DFT results

compound  symmetry  case  method  remark  result  measured
K₄MgF₅  I4/m  -  r2SCAN  -  resistivity times mean free path along worst axis 263 ×10⁻¹⁶ Ω m²; spin polarisation of current 17 %  -
spinel LiTi₂O₄  Fd3̄m  -  r2SCAN  -  tensile strain at the peak stress 28 %; ideal tensile strength along a cube axis 30.3 GPa  -
MnCoGe  P6₃/mmc  -  PBEsol  -  density of states within about 0.2 eV of the Fermi level 0.795 states/eV per atom; spin polarisation near the Fermi level -11.33 %; largest spin moment on one atom 2.494 μB  ordered moment 2.4 μB (hexagonal Ni2In-type, for Mn, NMR)
SrMg2S3  P-3m1  Ho on Sr's site  r²SCAN with HSE06 band edges  further charges may be stable  zero phonon line (hole capture at charge 0) 3.04 eV; relaxation energy (hole capture at charge 0) 0.35 eV; mean phonon energy (hole capture at charge 0) 32 meV; lower bound on the Huang Rhys factor (hole capture at charge 0) 11.0; classical barrier to nonradiative capture (hole capture at charge 0) 5.11 eV; emission peak if radiative (hole capture at charge 0) 2.69 eV  -
CaHfN2  R-3m  P2/m order  PBEsol  -  energy relative to the R-3m order -0.001 meV/atom  -
Hf₃GeO₈  I4̄2m  hole carriers  HSE06 + SOC  -  Seebeck coefficient at 300 K (doping 1e+18 per cm³) 677 μV/K; Seebeck coefficient at 300 K (doping 1e+19 per cm³) 480 μV/K; Seebeck coefficient at 300 K (doping 1e+20 per cm³) 288 μV/K; Seebeck coefficient at 300 K (doping 1e+21 per cm³) 141 μV/K  -
TlFeTiS₃  P1̄  -  r2SCAN  -  mean Bader charge (Tl) 0.67 e; mean Bader charge (Fe) 0.79 e; mean Bader charge (Ti) 1.75 e; mean Bader charge (S) -1.07 e  -
Mg5Rh2  R-3m  -  r2SCAN  -  plasma frequency 4.86 eV; rms Fermi velocity 7.96 ×10⁵ m/s; resistivity times mean free path 16.8 ×10⁻¹⁶ Ω m²; lowest plasma frequency 4.28 eV; highest plasma frequency 5.13 eV; resistivity times mean free path along best axis 15.4 ×10⁻¹⁶ Ω m²  -
pyrochlore yttrium hafnate  -  -  HSE06  -  calculated least direct gap 4.80 eV; density 7.53 g/cm³; energy above competing phases 38 meV/atom  -
Ge₃SCl₄  Cc  -  r²SCAN + SOC  -  valence spin splitting 1 meV; conduction spin splitting 14 meV  -
RhSbO₄  Pnc2  -  r2SCAN  -  energy above hull 20 meV/atom; cohesive energy 4.51 eV/atom; density 7.26 g/cm³; formation energy with spin-orbit coupling -1.279 eV/atom  -
yttrium dichloride  R3m  -  r²SCAN+rVV10  -  nearest neighbours (Y–Cl) 2.74 Å  -
InAl4P3As2  Imm2  -2.4% biaxial strain in the (001) plane  HSE06  -  calculated smallest direct gap 2.275 eV; energy relative to the unstrained cell 10.30 meV/atom; mean in-plane stress, positive in tension -3.145 GPa  -
α-germanium nitride  -  C replacing N (CN), site 2a: 0 0 0.3  r²SCAN with HSE06 band edges  -  unpaired electrons (charge +1) 0.00; unpaired electrons (charge 0) 1; unpaired electrons (charge -1) 0.00  -
ordered Cd₀.₈Hg₀.₂Se₀.₂Te₀.₈  I4mm  -  PET-OMAD-S (machine-learned potential)  -  formation energy -0.24 eV per atom  -
CuMn₅Se₈  F4̄3m  -  r2SCAN  -  log moment slope with log volume 0.51; hydrostatic bulk modulus 68.7 GPa  -